r²SCAN with HSE06 band edges run on ZnInGaO4 (R3m), interstitial H finished: (0/+1) level's depth below the conduction band minimum = 0.03 eV
r²SCAN+rVV10 run on tetragonal ordered Mg0.6Hg0.4Se (I-4m2) finished: energy above hull (E_hull) = 32 meV atom⁻¹, energy of cohesion = 3.00 eV per atom, volumetric mass density = 5.31 g/cm³, formation energy with SOC = -0.958 eV per atom
r2SCAN run on orthorhombic Au5Ca2Pd5 (Pmmm) finished: real part of the dielectric constant at a wavelength of 633 nm = -6.2, imaginary relative permittivity (2nk) at 633 nm = 20
PBEsol+D3(BJ) run on trigonal BSe (P-3m1) finished: lowest zone-centre optic mode frequency (negative when imaginary) = 127.2 cm⁻¹
r2SCAN run on tetragonal Al2Tm3 (P4_2/mnm) finished: atomic volume = 24.5 Å³/atom
r2SCAN run on tetragonal Cu4GaGe3La2 (P-4m2) finished: Vzz(La) = 5.63 ×10²¹ V/m², EFG asymmetry parameter η at the La site = 0.58, absolute value of the nuclear quadrupole coupling constant of lanthanum = 28.1 MHz, highest ν_NQR(La) = 5.80 MHz, Vzz(Ga) = -8.80 ×10²¹ V/m², EFG asymmetry parameter η at the Ga site = 0.00
r²SCAN+rVV10 run on monoclinic ordered MnTe1.5Se0.5 (Pm) finished: Vzz(Se) = 1.04 ×10²¹ V/m², EFG asymmetry parameter η at the Se site = 0.38
r2SCAN run on hexagonal Al2Pt3Zr (P6_3/mmc), (0001)-oriented surface, terminated by Pt over Al and, on the other side, terminated by Al over Pt finished: mean surface energy γ = 1.91 J/m², isotropic part of the mean tensile surface stress = 2.0 N/m
HSE06+D3 run on orthorhombic AlGaS2Se (Cmc2_1) finished: volumetric mass density = 3.750 g/cm³, avg. NN distance rNN = 2.291 Å, lattice parameter a = 3.701 Å, unit cell dimension b = 19.28 Å, c = 5.955 Å, average distance from Ga to its 6 nearest neighbors = 2.512 Å
r2SCAN run on monoclinic Al2Cu2S3Te (C2), 600 K finished: intragranular κ_lat along the a axis (grain size 100 nm) = 1.6 W/mK, κL along b in a single 100 nm grain = 1.4 W/mK, κL ∥ c (within one 100 nm grain) = 1.5 W/mK
r2SCAN run on hexagonal AlBa3N3 (P6_3/m), 600 K finished: phonon frequency below which 50% of the heat is carried = 34 cm⁻¹, phonon frequency below which 90% of the heat is carried = 201 cm⁻¹
r2SCAN run on tetragonal AlBLa2Pt6 (I4mm) finished: rigidity modulus = 52.1 GPa, E-modulus = 140 GPa, Poisson ratio (ν) = 0.34, volumetric mass density = 13.6 g/cm³, inverse volume compressibility = 150 GPa, universal anisotropy index A^U = 0.00
r2SCAN run on hexagonal AgGaHf (P-6m2) finished: particle elongation (Gibbs–Wulff construction) = 1, equilibrium morphology flatness = 1.094, surface energy weighted by Wulff facet area fractions = 1.59 J/m², formation energy of a 5-nanometer particle = -0.042 eV per atom, sphericity (Wulff construction) = 0.95
r²SCAN+rVV10 run on MnPSe3 (R-3), (10-11) surface, ending in Se over Mn, Se, Se and P, from the bulk band edges finished: CBM depth below vacuum = 3.69 eV
r2SCAN run on Mg2AlSbO6 (R3) finished: maximum polar LO phonon wavenumber = 793 cm⁻¹
r2SCAN run on wurtzite MgTe (P63mc), +1.5% shear strain between [11-20] and [0001] finished: lowest zone-centre optic mode frequency (negative when imaginary) = 41.89 cm⁻¹, κl,avg (300 K) = 15.81 W/mK, κph(300 K) perpendicular to the c axis = 15.01 W/mK, c-axis lattice thermal conductivity at room temperature = 17.42 W/mK, mean phonon thermal conductivity κph at room temperature, excluding phonon-isotope scattering = 16.74 W/mK
r²SCAN+rVV10 run on C2/m HgCdO2(100) on C2/c Y2SiO5(10-1) finished: separation work = 1.18 J/m², minimum interfacial distance = 2.18 Å, dipole-induced potential shift at the interface = 0.32 eV
r2SCAN run on monoclinic AcB2O6Y (C2/c) finished: average electron effective mass = 0.50 m_0
PBEsol+DMFT at 600 K with a fixed double counting, paramagnetic run on trigonal Fe2RhSnTi2 (P-3m1), double counting: fixed, bands: pbesol, kelvin: 600 finished: DMFT gap in the paramagnetic phase = 0.0 eV, DMFT mass enhancement 1/Z = 1.93, DMFT Sommerfeld coefficient per mole of formula units = 25.5 mJ/(mol K²), maximum single-axis long-lived local moment of the paramagnetic phase from DMFT = 0.66 Bohr magnetons, largest unscreened (instantaneous) local moment along one axis within DMFT = 1.82 Bohr magnetons
r2SCAN run on hexagonal CrSi2, ε_[11-20] = +4.5%, uniaxial (remark: without LO-TO splitting) finished: highest-frequency Γ mode without LO–TO splitting = 490 cm⁻¹; vs experiment: CrSi2 (P6222): highest zone-centre phonon 456 cm⁻¹ (the highest Raman-active mode, at 295 K, by Raman spectroscopy, on a single crystal)
HSE06 run on tetragonal ordered Hg0.25Cd0.75Te (P-4m2) finished: computed minimum vertical gap between the valence and conduction bands = 1.11 eV; vs experiment: Hg0.25Cd0.75Te (alloy, F-43m): optical gap 1.15 eV (film, electrodeposited as x = 0.72, annealed at 300 C with Hg loss, optical absorption)
r²SCAN+rVV10 run on monoclinic F6MgRh (C2/m) finished: magnetic moment = 0.12 μB per atom
r²SCAN+U run on trigonal F6FeLiMn (P321) finished: wavenumber shift per unit pressure of the highest-lying mode = 5.3 cm-1/GPa, Grüneisen constant of the highest-frequency vibration = 0.68, min. Grüneisen γ (modes ≥ 50 cm-1) = -0.5, B = 70 GPa
r2SCAN run on rhombohedral Ag3Ca4 (R-3m) finished: reflectivity at 450 nm = 58 %, reflectivity at 550 nm = 65 %, reflectivity at 633 nm = 75 %, reflectivity at 650 nm = 76 %
r²SCAN+rVV10 run on hexagonal BaTe3Ti (P6_3/mmc) (remark: elastically unstable) finished: volumetric mass density = 5.93 g/cm³
r2SCAN run on hexagonal ordered MoSe0.5S1.5 (P-6m2) (remark: signs depend on the cell's orientation) finished: SHG tensor component d22 = 3.39 pm/V
HSE06 run on monoclinic Fe2O12Se4Sr (P2/m) finished: ε_inf = 3.59, optical refractive index = 1.89, birefringence magnitude = 0.124, reflectance R (hν < Eg) = 0.096, electronic polarizability αe = 30.5 Å³ per formula unit
r²SCAN+U run on triclinic NaO25P2W7 (P1) finished: magnetization = 0.005 T, degree of spin polarisation at the Fermi energy = 30 %
r2SCAN run on rhombohedral NRuV2 (R3m) finished: plasma frequency ωp = 4.06 eV, root-mean-square Fermi velocity = 3.74 ×10⁵ m/s, figure of merit ρ0λ = 12.2 ×10⁻¹⁶ Ω m², smallest principal plasma frequency = 3.64 eV, maximum plasma frequency = 4.26 eV, ρλ along the most favorable axis = 11.6 ×10⁻¹⁶ Ω m²
r2SCAN run on orthorhombic Sc2SeZn (Cmcm) finished: mean atoms-in-molecules (AIM) charge on Sc = 1.53 e, mean atoms-in-molecules (AIM) charge on Zn = -1.52 e, mean atoms-in-molecules (AIM) charge on Se = -1.53 e
HSE06 run on hexagonal NaSe2Tl (P-6m2) (remark: doubtful: it includes the strain energy of another functional's geometry) finished: ΔHf = -0.60 eV per atom
r2SCAN run on orthorhombic Ca2O3Sc (Immm) finished: volumetric mass density = 3.79 g/cm³, decomposition energy (negative if stable) = 92 meV atom⁻¹, energy of cohesion = 5.92 eV per atom, total DOS at the Fermi energy = 0.28 per eV per atom